Simulation summary

[r2SCAN] ScNi3Ge2 [P6/mmm, hexagonal]: orbital-resolved DOS at EF for Sc 3d (eV⁻¹ per Sc atom) = 0.88, orbital-resolved DOS at EF for Ni 3d (eV⁻¹ per Ni atom) = 0.54, orbital-resolved DOS at EF for Ge 4s (eV⁻¹ per Ge atom) = 0.023, orbital-resolved DOS at EF for Ge 4p (eV⁻¹ per Ge atom) = 0.31
[r2SCAN] La3Ag2Zn3 [Cmcm, orthorhombic]: NN Zn–Zn separation = 2.58 angstrom, closest Ag–Zn contact distance = 2.71 angstrom, closest La–Zn contact distance = 3.10 angstrom, closest La–Ag contact distance = 3.18 angstrom
[r²SCAN with HSE06 band edges] In2GeS4 [Pnma], As on Ge's site, in the growth that favours it most: formation energy in the +1 charge state with the Fermi level at the valence band maximum = 0.21 eV, formation energy in the 0 charge state with the Fermi level at the valence band maximum = 1.37 eV, formation energy in the -1 charge state with the Fermi level at the valence band maximum = 2.75 eV
[LDA] Sc3FeIn3Ge2(10-10) slab [P-62m, hexagonal], 18.3 Å film (remark: doubtful: it includes the strain energy of another functional's geometry): surface energy σ = 1.26 J/m²
[HSEsol] WAg2Cu [I4/mmm], on the lattice of WRh2Cu: D(E) averaged from about 0.2 eV below to about 0.2 eV above EF = 0.479 states/eV per atom, average vF = 4.519 10⁵ m/s
[r²SCAN with HSE06 band edges] KNaLaNbO5 [P4/nmm], F on O's site, site 8j at 0.02 0.02 0.68 (remark: further charges may be stable): no. of unpaired electrons for defect charge +1 = 0.00, no. of unpaired electrons for defect charge 0 = 1
[r²SCAN+rVV10 shifted to the HSE06 gap] Fr5RbH6 [C2/m, monoclinic]: RI (long-wavelength limit) = 1.78, optical permittivity ε_opt = 3.18, RI at 589 nm = 1.86, birefringence in the long-wavelength limit = 0.001, 589 nm birefringence = 0.001, Abbe number (νd) = 10
[r2SCAN] Mg2Pd2Bi [P4/mbm, tetragonal]: σ_abs/V for a small spherical nanoparticle in water at λ = 400–700 nm = 19 μm²/μm³, σ_abs/V for a small spherical nanoparticle in water at λ = 700–1350 nm = 3.1 μm²/μm³
[r²SCAN with HSE06 band edges] IrSiS [P2_1/c, monoclinic], N_S, in the growth that favours it most: energy of defect formation with the Fermi level at the gap centre = 3.52 eV
[r2SCAN] LaAgO2 [P6_3/mmc, hexagonal]: √⟨u_c²⟩ of Ag at 298 K = 0.090 angstrom, r.m.s. amplitude of thermal vibration of Ag transverse to the c-axis at T = 298 K = 0.160 angstrom, √⟨u_c²⟩ of La at 298 K = 0.129 angstrom, r.m.s. amplitude of thermal vibration of La transverse to the c-axis at T = 298 K = 0.075 angstrom, √⟨u_c²⟩ of O at 298 K = 0.096 angstrom, r.m.s. amplitude of thermal vibration of O transverse to the c-axis at T = 298 K = 0.105 angstrom
[r2SCAN] TiVPd [P4/nmm, tetragonal] (remark: The state that began with all its spins parallel has lost its moments, and lies 14 meV per spin above this order in r2SCAN, which is far less than parallel spins do in the model. So its spins don't follow the model, and none of these values can be relied on): mean V spin moment together with the spin it induces in its surroundings = 0.76 μ_B
[HSE06, on the structure from r²SCAN+U, of the electrons alone, at long wavelengths] Ca4Al3CrSiBO14 [P1, triclinic]: birefringence Δn = 0.016, real part of the refractive index = 1.722
[r2SCAN] AgMg2GaSe4 [I-42m]: lattice thermal conductivity κa at 300 K from r2SCAN BTE calculations = 2.55 W/mK, r2SCAN lattice thermal conductivity κL in the b direction at 300 K from the phonon Boltzmann equation = 2.55 W/mK, κL along c at 300 K (r2SCAN-BTE) = 2.44 W/mK, Λ50 at 300 K (phonon BTE, r2SCAN) = 67.4 nm, κL (avg., isotopically pure, 300 K, r2SCAN-BTE) = 2.56 W/mK, four-phonon contribution to the total scattering rate of heat-carrying phonons at 300 K (r2SCAN) = 24.3 %
[r²SCAN+rVV10] La2ZrSe5 [Pnma] (remark: without LO-TO splitting): top zone-centre optical mode = 235 cm-1
[r²SCAN+U] Na2LiCoF6 [I4/m, tetragonal]: formation enthalpy = -2.72 eV/atom
[r²SCAN with HSE06 band edges] Na2Ba2UO2S4 [P-1], La on Ba's site (remark: further charges may be stable): (1+/0) thermodynamic transition level above the valence band edge = 1.77 eV, (1+/0) thermodynamic transition level below the conduction band edge = 0.79 eV
[r2SCAN] cubic double perovskite Ba2YNbO6: calculated E_gap = 3.53 eV; vs expt.: band gap 3.8 eV (powder, diffuse reflectance)
[r2SCAN] petedunnite (CaZnSi2O6): unsigned quadrupole coupling constant (QCC) of Zn = 3.88 MHz, highest-frequency Zn NQR line = 1.06 MHz, zz component of the Si electric-field-gradient tensor in its principal axis system = -4.47 ×10²¹ V/m², silicon electric field gradient (EFG) asymmetry parameter = 0.51
[r²SCAN+U and HSE06] AgFeF5 [C2/c]: optical permittivity ε_opt = 2.95, lattice contribution to the permittivity ε_latt = 4.38, real part of the refractive index = 1.72, birefringence Δn = 0.342, sub-bandgap reflectance = 0.070, αe = 9.32 Å³ per formula unit
[r2SCAN] SrLu2O4 [Cmcm, orthorhombic]: energy separation ΔE to the next valence band = 0.10 eV
[HSE06, as a correction to r²SCAN] GeNb2Mo4S12(010) slab [Pnnm, orthorhombic], against: TiO2: surface HSE06 ionisation potential (IP) = 5.29 eV, depth of the HSE06 conduction band minimum below the vacuum level = 4.11 eV
[r2SCAN] Mg6Pt2In [Immm, orthorhombic]: per-atom electron population of the occupied Pt(5d) states = 9.5, mean energy of the filled platinum 5d states measured from the Fermi level = -3.47 eV, per-atom electron population of the occupied In(5s) states = 1.6, mean energy of the filled indium 5s states measured from the Fermi level = -6.03 eV, per-atom electron population of the occupied In(5p) states = 3.5, mean energy of the filled indium 5p states measured from the Fermi level = -2.70 eV
[r²SCAN+U] InVO3 [P-1]: density = 6.04 g/cm3, energy relative to competing phases = 34 meV per atom
[r²SCAN with HSE06 band edges] RbLuO2 [R-3m, rhombohedral], Zr_Lu (remark: further charges may be stable): ZPL position for hole capture by a center of charge 0 = 4.38 eV, reorganisation energy λ for hole capture by a centre of charge 0 = 0.96 eV, mean phonon energy ħω for hole capture at q = 0 = 59 meV, lower bound on the HR factor for hole capture at charge 0 = 16.3, classical NMP hole-capture barrier (initial charge state 0) = 3.04 eV, luminescence peak if a centre of charge 0 captures a hole radiatively = 3.42 eV
[r2SCAN] triclinic CaHPO4 [P1, triclinic]: me* at 10° from [1−11] = 0.52 m₀, me* at 11° from [1−1−1] = 0.55 m₀, me* at 17° from [110] = 0.57 m₀
[r2SCAN] Hf2BBi [P6_3/mmc, hexagonal]: avg. Bader charge (Hf) = 1.57 e, avg. Bader charge (B) = -2.22 e, avg. Bader charge (Bi) = -0.92 e
[r²SCAN+rVV10] 3R-NbSe2 [R3m, rhombohedral]: plasma frequency = 1.42 eV, rms electron group velocity at EF = 2.10 ×10⁵ m/s, ρ0λ product = 63.1 ×10⁻¹⁶ Ω m², smallest principal plasma frequency = 1.04 eV, highest plasma frequency ωp in any direction = 1.58 eV, product of bulk resistivity and mean free path (ρ0λ) along the optimal axis = 48.3 ×10⁻¹⁶ Ω m²; vs expt.: NbSe2 (P63/mmc): plasma energy 2.71 eV (in the basal plane, from the integrated optical conductivity, on a single crystal)
[r2SCAN] Fe3Ni8 [C2/m, monoclinic]: elastic shear modulus = 95.7 GPa, elastic modulus = 249 GPa, Poisson ratio (ν) = 0.30, density = 8.85 g/cm3, K = 208 GPa, universal anisotropy index (5G_V/GR + KV/KR − 6) = 1.1
[r2SCAN] AgMg2GaS4 [I-42m] (remark: signs depend on the cell's orientation): ionic Pockels tensor component r63^ion = 0.63 pm/V, ionic Pockels tensor component r41^ion = 0.22 pm/V
[r2SCAN] Ba2ZnGa2 [Immm]: magnetic moment at the Ba site = 0.06 μ_B, magnetic moment at the Ga site = 0.04 μ_B
[HSE06] Cs2LiIr(CN)6 [Fm-3m, cubic]: calculated smallest valence-to-conduction band separation at the same k-point = 7.11 eV, calculated Eg^SOC = 6.44 eV, calculated direct band gap with SOC = 6.81 eV
[r2SCAN] Ca2Au5Zn4 [Immm]: CIE L* = 85, colour parameter a* = 1, color parameter b* = 5, CIELAB chroma = 6